[DFT (r2SCAN)] NaGaP (space group C2/m): density = 3.22 g/cm^3, energy relative to competing phases = -15 meV/atom, crystal binding energy relative to isolated atoms = 2.94 eV atom⁻¹
[DFT (r2SCAN)] Ta2W2Ru (space group I4/mmm): density of electronic states g(E) within roughly 0.2 eV on either side of the Fermi level = 0.679 states/eV per atom, ħω_p (directional average) = 4.737 eV, in-plane Drude plasma frequency = 5.004 eV, unscreened plasma frequency along c = 4.151 eV, ρ0λ averaged over transport directions = 11.97 10⁻¹⁶ Ω m², ρλ perpendicular to the c-axis = 10.57 10⁻¹⁶ Ω m²
[DFT (r2SCAN)] monoclinic AgAs2O6 (space group C2/c): Néel temperature = 31 K, MFA critical temperature Tc = 98 K, Weiss temperature = -85 K, width of the magnon spectrum = 54 meV, maximum magnon velocity = 18 km/s, minimum magnon velocity v_min = 8.1 km/s
[DFT (r2SCAN)] hexagonal Sc3Ni2In3 (space group P-62m): current spin polarization P (majority minus minority) = 0.00 %, minimum plasma frequency over all directions = 2.89 eV, largest plasma energy ħω_p along any direction = 5.52 eV, electron mean free path–resistivity product λρ_0 = 15.4 10⁻¹⁶ Ω m², ρλ along the best axis = 8.0 10⁻¹⁶ Ω m², ρλ along the worst axis = 28.2 10⁻¹⁶ Ω m²
[DFT (r2SCAN)] tetragonal ZrCo2Si2 (space group I4/mmm): 11 component of the elastic stiffness tensor in Voigt notation = 345 GPa, 12 component of the elastic stiffness tensor in Voigt notation = 129 GPa, 13 component of the elastic stiffness tensor in Voigt notation = 124 GPa, 33 component of the elastic stiffness tensor in Voigt notation = 354 GPa, 44 component of the elastic stiffness tensor in Voigt notation = 129 GPa, 66 component of the elastic stiffness tensor in Voigt notation = 148 GPa
[DFT (r2SCAN)] cubic TaW7 (space group Im-3m), dilute solid solution of silicon (remark: it replaces W; with a chemical potential of 0.0 eV for the replaced atom): solution energy relative to the elemental solute = 0.58 eV
[r²SCAN+U] cubic MnF3 (space group Pm-3m): Drude plasma frequency = 3.15 eV, root mean square (RMS) electron velocity on the Fermi surface = 6.50 ×10⁵ m/s, ρλ = 33.1 ×10⁻¹⁶ Ω m², transport spin polarization = 100 %
[DFT (r2SCAN)] monoclinic La2CuAu (space group P21/m): real part of the dielectric constant at a wavelength of 633 nm = -9.4, optical dielectric constant (imaginary part, 633 nm) = 12
[DFT (r2SCAN)] cubic BaBiO3 (space group Fm-3m): principal EFG component Vzz at the Ba site = 0.00 ×10²¹ V/m², principal EFG component Vzz at the O site = 10.2 ×10²¹ V/m², asymmetry parameter η of the O EFG tensor = 0.00, modulus of the oxygen nuclear quadrupole coupling e²Qq/h = 6.32 MHz, highest-frequency O NQR line = 1.90 MHz
[DFT (r2SCAN)] cubic YbOsF6 (space group Fm-3m), 189Os Mössbauer spectrum: Os Mössbauer isomer shift with respect to the ¹⁸⁹Ir source = 2.55 mm/s
[hybrid DFT (HSE06)] Cs2SrMnI5Br (space group I4mm) (remark: doubtful: the cell and its end members may not have kept one structure): energy of mixing ΔE_mix (reference states: Cs2SrMnBr6 and Cs2SrMnI6, both in space group Fm-3m) = 2.514 meV/atom
[DFT (r2SCAN)] hexagonal La3Pt2In3 (space group P-62m): mean atomic volume = 26.5 Å3/atom
[r²SCAN+rVV10] InAl4Te7 (space group Pmn21): K0 = 20 GPa
[r²SCAN + SOC] trigonal Hf2SeS3 (space group P-3m1) (remark: The undoped crystal's own electrons and holes change the coefficient by 10 μV/K or more up to 10¹⁸ per cm³ at 900 K, and the second set's often at heavier doping and lower temperature too. Those values hang on the gap, and on giving electrons and holes the same relaxation time. r2SCAN usually makes a gap too narrow. HSE06 gives these bands a gap of 1.44 eV): S (undoped, 600 K) = 31 uV/K, S (undoped, 900 K) = 32 uV/K
[BEEF-vdW] tetragonal SnO2 (space group P42/nmc): mean atomic volume = 12.1 Å3/atom; vs expt.: SnO2 (P42/mnm): volume = 11.91 Å³/atom (diffraction)
[DFT (r2SCAN)] cubic Ba2NdRuO6 (space group Fm-3m): ΔHf = -2.65 eV atom⁻¹
[DFT-LDA] rhombohedral Zn5Se4Te (space group R3m): ΔHf = -0.59 eV atom⁻¹
[DFT (r2SCAN)] rhombohedral Mg2RhIrO6 (space group R3), absolute temperature 600 K: wavenumber below which vibrational modes carry 50% of the heat current = 75 cm^-1, wavenumber below which vibrational modes carry 90% of the heat current = 155 cm^-1
[r²SCAN+rVV10] monoclinic PbBiBS4 (space group P21): energy separation between the two highest valence bands = 0.04 eV
[DFT-LDA] Ag5Al2 (space group I4/mmm), (110) surface, 6.5 Å film: E_vac − EF = 4.43 eV
[DFT (r2SCAN)] hexagonal LaNi2B (space group P6222): avg. Bader charge (La) = 1.39 e, avg. Bader charge (Ni) = -0.39 e, avg. Bader charge (B) = -0.60 e
[DFT (r2SCAN)] NbVW2 (space group F-43m): Nb 4d projected DOS at the Fermi level (states/eV per Nb atom) = 0.70, V 3d projected DOS at the Fermi level (states/eV per V atom) = 1.21, W 5d projected DOS at the Fermi level (states/eV per W atom) = 0.44
[r²SCAN with HSE06 band edges] rhombohedral LiNbO2 (space group R3m), H in an interstitial position: 300 K emission peak width (FWHM) for capture of a VBM hole by the 0 charge state = 0.33 eV
[r²SCAN+rVV10] K2SmPuTe4 (space group P2/m): mean atomic volume = 36.3 Å3/atom